compound; symmetry; system; functional; remark; result; experimental value
MoNb3; Fm-3m, #225; -; PET-OMAD-S (machine-learned potential); -; "polycrystalline transverse sound velocity 1.994 km/s; elastic Debye temperature θD 262.0 K"; MoNb3 (alloy, Im-3m): Debye temperature 305 K (calorimetric, low-temperature specific heat)
CuNaO; I4/mmm, #139; -; DFT (r2SCAN); -; "ρ_calc 3.81 g/cm³; energy above the lowest-energy combination of other phases -65 meV per atom; energy of cohesion 3.71 eV atom⁻¹"; -
VMo2B2; P4/mbm; -; DFT (r2SCAN); -; ΔEf -0.6 eV atom⁻¹; -
CrH5NiTi3; Imm2, #44; -; DFT (r2SCAN); -; "ρ_calc 4.92 g/cm³; energy above the lowest-energy combination of other phases 151 meV per atom; energy of cohesion 3.71 eV atom⁻¹; DOS(EF) 0.48 per eV per atom"; -
CaKP; P4/nmm, #129; -; hybrid DFT (HSE06); -; calculated minimum vertical gap between the valence and conduction bands 2.69 eV; -
chalcopyrite-type LiN2P; -; -1% uniaxial strain along [100]; DFT-PBEsol; -; atomic volume 9 Å³/atom; unstrained LiN2P (I-42d): volume 9.31 Å³/atom (diffraction)
Si, doped with 10^20.4 cm⁻³ Ga and 10^20 cm⁻³ Sn, grown at 1200 °C with 10^−3 bar of hydrogen; -; -; r2SCAN; -; "log10 of the p-type carrier density in 1/cm³ 20.40; acceptor level above the valence band maximum 0.0398 eV; log₁₀ of the solubility C_sol in cm⁻³ 20.51; supersaturation of the dopant -0.0684 eV"; -
ThVO3; Pnma; -; r2SCAN+U; -; "maximum on-site magnetic moment 2.08 Bohr magnetons; magnetisation μ0M 0.00 T; energy advantage of parallel spin alignment over the best alternative arrangement -43 meV per magnetic atom"; -
Pb2SSe; R-3m; +4.5% biaxial strain in the (0001) plane; DFT-PBEsol; -; "strain energy 24.50 meV per atom; direction-averaged in-plane stress σip (positive for tension) 3.136 GPa"; -
N2TaV; Imm2, #44; on the lattice of VWN2; DFT-PBE; doubtful; density of states within about 0.2 eV of the Fermi energy 0.088 states/eV per atom; -
AlGeO8SiTa; I-4m2, #119; +0.5% biaxial strain in the (001) plane; DFT (LDA); doubtful; harmonic mean of the directional hole effective masses 1.404 m_0; -
InNaTe2; I4/mcm, #140; -; r2SCAN+rVV10; -; "mh* along the heaviest direction 1.69 m_0; separation ΔE between the top valence band and the next lower band at the hole band edge 0.36 eV; smallest vertical gap to the next band up among states near the conduction band edge 2.21 eV; minimum energy spacing between the highest and second-highest valence bands near the band edge 0.20 eV; complexity factor Nv*K* for electrons 1.0"; -